First-principles data

## orthorhombic ZrPdKF₇ [#52]
DFT-r2SCAN results
constant-volume heat capacity (Cv, 50 K): 56 J/(mol K)
constant-volume heat capacity (Cv, 100 K): 118 J/(mol K)
constant-volume heat capacity (Cv, 200 K): 186 J/(mol K)
constant-volume heat capacity (Cv, 298 K): 215 J/(mol K)
constant-volume heat capacity (Cv, 600 K): 240 J/(mol K)
constant-volume heat capacity (Cv, 1000 K): 246 J/(mol K)

## hexagonal Zn₃Rh₂Ba [#191]
DFT-r2SCAN results
convex hull distance ΔE_hull: 40 meV atom⁻¹
cohesive energy per atom: 3.28 eV atom⁻¹
density of states at the Fermi energy: 0.25 per eV per atom
unenhanced Sommerfeld coefficient γ: 3.54 mJ/(mol K²)
crystal density: 7.91 g cm⁻³

## tetragonal V₂Ti₂HfN₅ [#139], (110) slab, thickness t = 4.2 Å
PBEsol+DMFT results
electronic heat capacity coefficient: 23.67 mJ/(mol K²)

## hexagonal In₂RuLa₆ [#189]
DFT-r2SCAN results
convex hull distance ΔE_hull: 57 meV atom⁻¹
cohesive energy per atom: 4.26 eV atom⁻¹
density of states at the Fermi energy: 1.15 per eV per atom
unenhanced Sommerfeld coefficient γ: 24.30 mJ/(mol K²)
crystal density: 6.74 g cm⁻³

## Rb2AgCl2F2 [I4/mmm]
DFT-r2SCAN results
convex hull distance ΔE_hull: 0.0 meV atom⁻¹
cohesive energy per atom: 3.18 eV atom⁻¹
density of states at the Fermi energy: 0.12 per eV per atom
unenhanced Sommerfeld coefficient γ: 2.03 mJ/(mol K²)
crystal density: 3.94 g cm⁻³

## Cs3Sr2PaS6 [C2/m]
r2SCAN+rVV10 results
lattice vibrational entropy at 50 K: 76 J/(mol K)
lattice vibrational entropy at 100 K: 186 J/(mol K)
lattice vibrational entropy at 200 K: 354 J/(mol K)
lattice vibrational entropy at 298 K: 464 J/(mol K)
lattice vibrational entropy at 600 K: 667 J/(mol K)
lattice vibrational entropy at 1000 K: 820 J/(mol K)

## rhombohedral Sn₆AgCo [#148]
PBEsol+DMFT results
electronic heat capacity coefficient: 10.056 mJ/(mol K²)

## NiTi3S6 [R-3]
DFT-r2SCAN results
constant-volume heat capacity (Cv, 50 K): 36 J/(mol K)
constant-volume heat capacity (Cv, 100 K): 112 J/(mol K)
constant-volume heat capacity (Cv, 200 K): 195 J/(mol K)
constant-volume heat capacity (Cv, 298 K): 222 J/(mol K)
constant-volume heat capacity (Cv, 600 K): 242 J/(mol K)
constant-volume heat capacity (Cv, 1000 K): 247 J/(mol K)

## trigonal Bi₂Mg₂Ca [#164]
r2SCAN+rVV10 results
constant-volume heat capacity (Cv, 50 K): 49.5 J/(mol K)
constant-volume heat capacity (Cv, 100 K): 88.0 J/(mol K)
constant-volume heat capacity (Cv, 200 K): 112.5 J/(mol K)
constant-volume heat capacity (Cv, 298 K): 119.0 J/(mol K)
constant-volume heat capacity (Cv, 600 K): 123.5 J/(mol K)
constant-volume heat capacity (Cv, 1000 K): 124.0 J/(mol K)

## orthorhombic Al₃LaCaO₇ [#35]
DFT-r2SCAN results
lattice vibrational entropy at 50 K: 14 J/(mol K)
lattice vibrational entropy at 100 K: 53 J/(mol K)
lattice vibrational entropy at 200 K: 139 J/(mol K)
lattice vibrational entropy at 298 K: 215 J/(mol K)
lattice vibrational entropy at 600 K: 385 J/(mol K)
lattice vibrational entropy at 1000 K: 528 J/(mol K)

## cubic Ga₄InMg [#216]
DFT-r2SCAN results
convex hull distance ΔE_hull: 144 meV atom⁻¹
cohesive energy per atom: 2.51 eV atom⁻¹
density of states at the Fermi energy: 0.44 per eV per atom
unenhanced Sommerfeld coefficient γ: 6.18 mJ/(mol K²)
crystal density: 5.87 g cm⁻³

## Co2Pt4Ni3 [C2/m]
PBEsol+DMFT results
electronic heat capacity coefficient: 128.70 mJ/(mol K²)

## tetragonal Al₄Au₃Cu₄ [#139]
DFT-r2SCAN results
convex hull distance ΔE_hull: 44 meV atom⁻¹
cohesive energy per atom: 3.92 eV atom⁻¹
density of states at the Fermi energy: 0.22 per eV per atom
unenhanced Sommerfeld coefficient γ: 5.6 mJ/(mol K²)
crystal density: 10.18 g cm⁻³
E_form (SOC): -0.282 eV atom⁻¹

## Ta5Ga3 [I4/mcm]
DFT-r2SCAN results
convex hull distance ΔE_hull: 14 meV atom⁻¹
cohesive energy per atom: 6.37 eV atom⁻¹
density of states at the Fermi energy: 0.54 per eV per atom
unenhanced Sommerfeld coefficient γ: 10.24 mJ/(mol K²)
crystal density: 13.94 g cm⁻³
E_form (SOC): -0.338 eV atom⁻¹
measured: formation enthalpy -226.4 kJ/mol (powder, direct synthesis calorimetry at 1373 K)

## TbIr2Ge2 [P4/nmm]
DFT-r2SCAN results
remark: 4f levels left out
convex hull distance ΔE_hull: 3 meV atom⁻¹
density of states at the Fermi energy: 0.45 per eV per atom
unenhanced Sommerfeld coefficient γ: 5.25 mJ/(mol K²)
crystal density: 12.9 g cm⁻³
E_form (SOC): -0.845 eV atom⁻¹

## rhombohedral Cu₃Pt₅ [#166]
DFT-r2SCAN results
convex hull distance ΔE_hull: 2 meV atom⁻¹
cohesive energy per atom: 5.17 eV atom⁻¹
density of states at the Fermi energy: 0.51 per eV per atom
unenhanced Sommerfeld coefficient γ: 9.60 mJ/(mol K²)
crystal density: 17.2 g cm⁻³
E_form (SOC): -0.152 eV atom⁻¹

## trigonal Sn₂PtCo₂Pd [#156], same cell size and shape as PdCo₂PtGe₂
PBEsol+DMFT results
electronic heat capacity coefficient: 13.332 mJ/(mol K²)

## Al₀.₆₆Nb₀.₂₇Hf₀.₀₇O₁.₈₀₅ glass
r2SCAN+rVV10 results
remark: a learned potential made the glass
S_vib at T = 300 K: 1.84 k_B per atom
zero-point energy: 83.2 meV atom⁻¹

## orthorhombic Sn₇Co₂Sr₃ [#65]
DFT-r2SCAN results
convex hull distance ΔE_hull: 92 meV atom⁻¹
cohesive energy per atom: 3.50 eV atom⁻¹
density of states at the Fermi energy: 0.54 per eV per atom
unenhanced Sommerfeld coefficient γ: 15.1 mJ/(mol K²)
crystal density: 6.55 g cm⁻³
E_form (SOC): -0.361 eV atom⁻¹

## cubic InCoFeTi [#216]
DFT-r2SCAN results
convex hull distance ΔE_hull: 152 meV atom⁻¹
cohesive energy per atom: 4.24 eV atom⁻¹
density of states at the Fermi energy: 0.52 per eV per atom
unenhanced Sommerfeld coefficient γ: 4.92 mJ/(mol K²)
crystal density: 8.02 g cm⁻³

## tetragonal Al₄Ti₂Y [#139]
PBEsol+DMFT results
electronic heat capacity coefficient: 20.433 mJ/(mol K²)

## tetragonal BeCd₄S₅ [#82]
DFT-r2SCAN results
constant-volume heat capacity (Cv, 50 K): 73 J/(mol K)
constant-volume heat capacity (Cv, 100 K): 133 J/(mol K)
constant-volume heat capacity (Cv, 200 K): 199 J/(mol K)
constant-volume heat capacity (Cv, 298 K): 223 J/(mol K)
constant-volume heat capacity (Cv, 600 K): 242 J/(mol K)
constant-volume heat capacity (Cv, 1000 K): 247 J/(mol K)

## tetragonal Ir₃Yb₅ [#130]
DFT-r2SCAN results
convex hull distance ΔE_hull: 0.0 meV atom⁻¹
cohesive energy per atom: 4.60 eV atom⁻¹
density of states at the Fermi energy: 2.55 per eV per atom
unenhanced Sommerfeld coefficient γ: 48.08 mJ/(mol K²)
crystal density: 13.29 g cm⁻³
E_form (SOC): -0.694 eV atom⁻¹

## orthorhombic GaCsH₄ [#62]
DFT-r2SCAN results
constant-volume heat capacity (Cv, 50 K): 39.6 J/(mol K)
constant-volume heat capacity (Cv, 100 K): 54.0 J/(mol K)
constant-volume heat capacity (Cv, 200 K): 71.4 J/(mol K)
constant-volume heat capacity (Cv, 298 K): 85.8 J/(mol K)
constant-volume heat capacity (Cv, 600 K): 113.4 J/(mol K)
constant-volume heat capacity (Cv, 1000 K): 131.4 J/(mol K)

## In₀.₃₅Mg₀.₂₉Sn₀.₂₃Hf₀.₁₃O₁.₅₃₅ glass
r2SCAN+rVV10 results
remark: a learned potential made the glass
S_vib at T = 300 K: 2.41 k_B per atom
zero-point energy: 65.9 meV atom⁻¹

## orthorhombic Ag₂Zr [#63]
DFT-r2SCAN results
convex hull distance ΔE_hull: 27 meV atom⁻¹
cohesive energy per atom: 3.86 eV atom⁻¹
density of states at the Fermi energy: 0.29 per eV per atom
unenhanced Sommerfeld coefficient γ: 2.01 mJ/(mol K²)
crystal density: 9.03 g cm⁻³

## Zn₀.₆₅Al₀.₁₄Si₀.₁₃Sn₀.₀₈O₁.₂₈ glass
r2SCAN+rVV10 results
remark: a learned potential made the glass
S_vib at T = 300 K: 2.43 k_B per atom
zero-point energy: 71.5 meV atom⁻¹

## cubic Ga₄Fe₄Y₃ [#217], (001) slab, thickness t = 10.9 Å
PBEsol+DMFT results
electronic heat capacity coefficient: 49.89 mJ/(mol K²)

## rhombohedral Cu₅Ni₂ [#166]
PBEsol+DMFT results
electronic heat capacity coefficient: 21.658 mJ/(mol K²)

## hexagonal RhRu [#187]
DFT-r2SCAN results
convex hull distance ΔE_hull: 40 meV atom⁻¹
cohesive energy per atom: 5.84 eV atom⁻¹
density of states at the Fermi energy: 1.05 per eV per atom
unenhanced Sommerfeld coefficient γ: 4.92 mJ/(mol K²)
crystal density: 12.46 g cm⁻³

## Ti2NiAs2 [P63/mmc]
DFT-r2SCAN results
convex hull distance ΔE_hull: 67 meV atom⁻¹
cohesive energy per atom: 4.80 eV atom⁻¹
density of states at the Fermi energy: 0.27 per eV per atom
unenhanced Sommerfeld coefficient γ: 3.15 mJ/(mol K²)
crystal density: 6.60 g cm⁻³

## orthorhombic ordered LaGe₀.₅Si₀.₅ [#38]
DFT-r2SCAN results
convex hull distance ΔE_hull: 16 meV atom⁻¹
cohesive energy per atom: 4.97 eV atom⁻¹
density of states at the Fermi energy: 0.67 per eV per atom
unenhanced Sommerfeld coefficient γ: 3.14 mJ/(mol K²)
crystal density: 5.96 g cm⁻³